RbAsH₂ (Pmmn) / HSE06 / calculated direct gap Eg^dir: 2.43 eV / calculated E_gap with SO coupling: 2.43 eV
C18H12ClN2O2Rh (P-1) / HSE06 / calculated direct gap Eg^dir: 2.72 eV / calculated E_gap with SO coupling: 2.69 eV
InTe (C2/m) / HSE06 / calculated direct gap Eg^dir: 0.90 eV / calculated E_gap with SO coupling: 0.60 eV / calculated smallest direct gap including spin–orbit coupling (SOC): 0.89 eV; vs observed: InTe (tetragonal TlSe-type, I4/mcm): band gap 0.4 eV (77 K, scanning tunnelling spectroscopy)
Cr₂O₅ (Cmcm) / HSE06 / calculated direct gap Eg^dir: 3.18 eV
ZrMo₂O₈ (C2/c) / HSE06 / calculated direct gap Eg^dir: 4.45 eV
CsBiZn₂Br₈ (R-3) / r2SCAN+rVV10 / calculated direct gap Eg^dir: 3.08 eV / calculated E_gap with SO coupling: 2.04 eV
Ba₃CdSi₂ (P2₁/c) / HSE06 / calculated direct gap Eg^dir: 0.84 eV / calculated E_gap with SO coupling: 0.75 eV / mass density: 4.03 g/cm^3 / energy above the lowest-energy combination of other phases: 99 meV atom⁻¹
K₂NiCl₄ (I4/mmm) / HSE06 / calculated direct gap Eg^dir: 4.23 eV
Ba₂ErSbO₆ (Fm-3m) / HSE06 (remark: 4f levels left out) / calculated direct gap Eg^dir: 5.67 eV
Ba₂CuTaO₆ (Fm-3m) / GW (G0W0 from r2SCAN) / calculated direct gap Eg^dir: 1.75 eV / calculated E_gap with SO coupling: 1.63 eV / VBM quasiparticle weight Z: 0.68 / quasi-particle pole strength at the conduction band bottom: 0.62
KTl2ZnF5 (Immm) / HSE06 / calculated direct gap Eg^dir: 4.44 eV / calculated E_gap with SO coupling: 4.29 eV / calculated smallest direct gap including spin–orbit coupling (SOC): 4.29 eV
Al₂SiO₅ (Pnnm) / GW (G0W0 from r2SCAN) / calculated direct gap Eg^dir: 8.40 eV / VBM quasiparticle weight Z: 0.82 / quasi-particle pole strength at the conduction band bottom: 0.88; vs observed: band gap 9.2 eV (andalusite, 300 K, normal-incidence specular reflectance)
MoSiO5 (I4mm) / r2SCAN+rVV10 / calculated direct gap Eg^dir: 1.24 eV
PmH2Br (P-3m1) / HSE06 (remark: 4f levels left out) / calculated direct gap Eg^dir: 2.68 eV
LuTiO3Br (C2/m) / HSE06 / calculated direct gap Eg^dir: 4.17 eV / calculated E_gap with SO coupling: 4.08 eV
Rb₂LiMoCl₆ (Fm-3m) / r2SCAN+U+rVV10 / calculated direct gap Eg^dir: 3.40 eV / calculated E_gap with SO coupling: 3.40 eV